According to r²SCAN, Y4Al2Te in #122 has a density of 4.68 g/cm³, a cohesive energy of 4.37 eV/atom and a states at Fermi level of 0.38 per eV per atom.
At the r²SCAN level, Na2(N3)I in P21/c shows a density of 2.86 g/cm³, an energy above competing phases of 26 meV/atom and a cohesive energy of 3.52 eV/atom.
At the r²SCAN level, Cd2Ti3O8 in C2/m shows a density of 5.27 g/cm³, an energy above competing phases of 12 meV/atom and a cohesive energy of 5.71 eV/atom.
According to optB86b-vdW, alpha-GeTe in R3m has a density of 6.07 g/cm³ and an energy above competing phases of -56 meV/atom. Experiment gives it a density of 6.29 g/cm³ (rhombohedral, low-temperature, x-ray density).
At the r²SCAN level, LiBF4 in #152 shows a density of 2.13 g/cm³, an energy above competing phases of 5 meV/atom and a cohesive energy of 5.05 eV/atom. In the lab, it shows a density of 1.967 g/cm³.
According to GGA-PBE, LaIrPtBeSi in #129 has a density of 10.86 g/cm³, a cohesive energy of 6.02 eV/atom and a states at Fermi level of 0.66 per eV per atom.
According to GGA-PBEsol, L12 ScGa3 has a density of 6.344 g/cm³, a mean distance to the nearest neighbour of 2.865 Å, a lattice constant a of 4.052 Å and a mean distance from the Ga site to its 12 nearest neighbours of 2.865 Å. As measured, it has a = 4.092 Å (cubic AuCu3-type, powder X-ray diffraction).
At the r²SCAN level, SrMgMnN2 in #164 shows a density of 4.59 g/cm³, an energy above competing phases of 60 meV/atom and a cohesive energy of 4.02 eV/atom.
According to GGA-PBE, BaMgPt in #129 has a density of 7.16 g/cm³, an energy above competing phases of -48 meV/atom, a cohesive energy of 3.68 eV/atom and a states at Fermi level of 0.32 per eV per atom.
At the r²SCAN level, CeTh7 in Fm-3m shows a density of 11.56 g/cm³, an energy above competing phases of 8 meV/atom, a cohesive energy of 5.69 eV/atom and a states at Fermi level of 1.40 per eV per atom.
According to GGA-PBE, Fe3Co4Ge in #229 has a density of 8.48 g/cm³, an energy above competing phases of 15 meV/atom, a cohesive energy of 4.91 eV/atom and a states at Fermi level of 0.68 per eV per atom.
According to r²SCAN, La3B2N3 in #8 has a density of 6.21 g/cm³, an energy above competing phases of 61 meV/atom and a states at Fermi level of 0.29 per eV per atom.
At the r²SCAN level, FeCl3 in Cm shows a density of 2.62 g/cm³, an energy above competing phases of 39 meV/atom and a cohesive energy of 3.19 eV/atom. When FeCl3 (R-3) is measured, the cohesive energy is 1180.8 kJ/mol (standard enthalpy of atomisation at 298 K). When FeCl3 (hexagonal, R-3) is measured, the density is 2.9 g/cm³ (298 K).
According to r²SCAN, BaO in #63 has a density of 5.57 g/cm³, an energy above competing phases of 46 meV/atom and a cohesive energy of 5.15 eV/atom. In the lab, BaO (Fm-3m) shows a density of 5.992 g/cm³ and a cohesive energy of 5.09 eV per atom.
According to r²SCAN, NaGaPb2 in #10 has a density of 7.92 g/cm³, a cohesive energy of 2.41 eV/atom and a states at Fermi level of 0.404 per eV per atom.
At the GGA-PBE level, LaIrPtSnGe in P4/nmm shows a density of 11.47 g/cm³, an energy above competing phases of -26 meV/atom, a cohesive energy of 5.67 eV/atom and a states at Fermi level of 0.42 per eV per atom.
According to r2SCAN+rVV10, (PH4)(HS) in #129 has a density of 1.48 g/cm³, an energy above competing phases of 71 meV/atom and a cohesive energy of 2.63 eV/atom.
According to r²SCAN, Sc2Rh5AgB2 in #123 has a density of 8.66 g/cm³, a cohesive energy of 5.69 eV/atom and a states at Fermi level of 0.069 per eV per atom.
According to r²SCAN, BaGaF5 in #19 has a density of 5.14 g/cm³, an energy above competing phases of -77 meV/atom and a cohesive energy of 4.85 eV/atom.
At the optB86b-vdW level, NbSe2I2 in #12 shows a density of 5.60 g/cm³ and an energy above competing phases of -18 meV/atom.
At the r²SCAN level, NaN3 in #187 shows a density of 1.88 g/cm³, an energy above competing phases of 30 meV/atom and a cohesive energy of 3.96 eV/atom. When NaN3 (hexagonal, R-3m) is measured, the density is 1.846 g/cm³ (293 K).
According to r²SCAN, LaPd2P2 in I4/mmm has a density of 7.79 g/cm³, an energy above competing phases of 17 meV/atom, a cohesive energy of 4.87 eV/atom and a states at Fermi level of 0.29 per eV per atom.
At the r²SCAN level, Li2HfAs2 in #164 shows a density of 6.19 g/cm³, an energy above competing phases of -40 meV/atom, a cohesive energy of 4.04 eV/atom and a states at Fermi level of 0.04 per eV per atom.
At the r²SCAN level, B1 MgO shows a density of 3.60 g/cm³, an energy above competing phases of -1570 meV/atom and a cohesive energy of 5.25 eV/atom. In the lab, MgO (Fm-3m) shows a density of 3.581 g/cm³ (halite structure, calculated from X-ray cell) and a cohesive energy of 1000 kJ/mol.
At the r2SCAN+U level, Cs2CoO3 in #9 shows a density of 4.22 g/cm³ and an energy above competing phases of 91 meV/atom.
At the r2SCAN+U level, Fe2O3 in #141 shows a density of 4.71 g/cm³ and an energy above competing phases of 98 meV/atom. In experiments on Fe2O3 (hematite, R-3c), the density is 5.25 g/cm³.
According to r2SCAN+rVV10, ZnGeTe5 in #82 has a density of 5.91 g/cm³, an energy above competing phases of 12 meV/atom and a cohesive energy of 2.76 eV/atom.
At the r2SCAN+rVV10 level, TlInS2-III in P63/mmc shows a density of 6.71 g/cm³, an energy above competing phases of -30 meV/atom and a cohesive energy of 3.50 eV/atom.
At the r²SCAN level, CaAuPb in #62 shows a density of 9.71 g/cm³, an energy above competing phases of -20 meV/atom, a cohesive energy of 3.44 eV/atom and a states at Fermi level of 0.32 per eV per atom.
According to r²SCAN, Ba2AcNb7O17 in #10 has a density of 6.40 g/cm³, an energy above competing phases of 37 meV/atom and a states at Fermi level of 0.16 per eV per atom.
At the r²SCAN level, TiMoGa in #194 (non-spin-polarized) shows a density of 7.76 g/cm³, a cohesive energy of 4.77 eV/atom and a states at Fermi level of 0.53 per eV per atom.
According to r²SCAN, K2O in #189 has a density of 2.68 g/cm³ and a cohesive energy of 2.64 eV/atom. In the lab, K2O (Fm-3m) shows a cohesive energy of 189.2 kcal/mol, or 2.735 eV per atom. In the lab, K2O (cubic, Fm-3m) shows a density of 2.32 g/cm³ (293 K, listed as specific gravity).